| Formula | Space group | System | Theory | Remark | Result | experiment |
|---|---|---|---|---|---|---|
| orthorhombic MgSr$_{3}$Ge$_{2}$ | Ibam, no. 72 | - | r²SCAN | - | energy above the convex hull 70 meV/atom; cohesive energy E$_{c}$ 3.05 eV/atom; mass per unit volume 3.81 g/cm3 | - |
| bixbyite In$_{2}$O$_{3}$ | - | vacancy on the O sublattice adjacent to the H interstitial | HSE06 | the atom fills the vacancy | association energy for V$_{O}^{•}$ + H$_{i}^{•}$ + e⁻ ⇌ (V$_{O}$–H$_{i}$)$^{•}$ (isolated defects minus complex) 0.54 eV | - |
| cubic Ir$_{3}$Nb | Pm$\bar{3}$m, no. 221 | +2% strain applied along the [110] axis | PBEsol | - | softest optical mode frequency at q = 0 (negative if unstable) 125.8 cm⁻¹ | - |
| 2H-WS2 | P63/mmc | interstitial H | HSE06 | - | (+/0) level relative to the valence band maximum 1.14 eV; (+/0) level's depth below the conduction band minimum 0.52 eV | - |
| tetragonal ZnCoBaP | P4/nmm, no. 129 | - | r2SCAN + spin-orbit coupling | - | MCA constant -0.16 MJ/m³; magneto-crystalline anisotropy energy E$_{MCA}$ -0.085 meV per magnetic atom; spin magnetization μ₀M 0.07 T | - |
| tetragonal In$_{4}$RbI$_{5}$ | I4/m, no. 87 | - | HSE06 | - | calculated E$_{g}$ 2.16 eV | - |
| 15R-MnBaO$_{3}$ | R$\bar{3}$m, no. 166 | - | r2SCAN+U | - | energy above the convex hull 0.0 meV/atom; mass per unit volume 6.02 g/cm3 | MnBaO3 (β, hexagonal, P63/mmc): density 6.11 g/cm³ (X-ray density) |
| tolbachite (CuCl$_{2}$) | - | - | r2SCAN+U+rVV10 | - | largest spin magnetic moment in an atom-centered sphere 0.58 μB | ordered moment 0.5 μB (for Cu, at 2 K, by neutron diffraction, on a powder) |
| hexagonal ReB$_{2}$ | P6$_{3}$/mmc, no. 194 | - | vdW-DF3-opt2 | - | second-order elastic constant C$_{33}$ 1025 GPa; second-order elastic constant C$_{44}$ 263 GPa; second-order elastic constant C$_{66}$ 242 GPa | C33 1023 GPa (hexagonal ReB2 type, 295 K, resonant ultrasound spectroscopy), C44 269 GPa (hexagonal ReB2 type, 295 K, resonant ultrasound spectroscopy), C66 241 GPa (hexagonal ReB2 type, 295 K, resonant ultrasound spectroscopy) |
| BZBP | Pmn21 | calculated at 600 K | r²SCAN | - | median phonon mean free path for heat conduction 4.0 nm; κ-weighted median phonon speed 2.3 km s⁻¹; median lifetime of the phonons responsible for heat conduction 1.9 ps | - |
| monoclinic NdSBr | P2$_{1}$/c, no. 14 | absolute temperature 600 K | r2SCAN+rVV10 | - | phonon frequency below which 50% of the heat is carried for a grain size of 100 nm 58 cm⁻¹; phonon frequency below which 90% of the heat is carried for a grain size of 100 nm 252 cm⁻¹ | - |
| Na3LaNp2Te6 | C2/m | - | r2SCAN+rVV10 | - | heat of formation -1.44 eV/atom | - |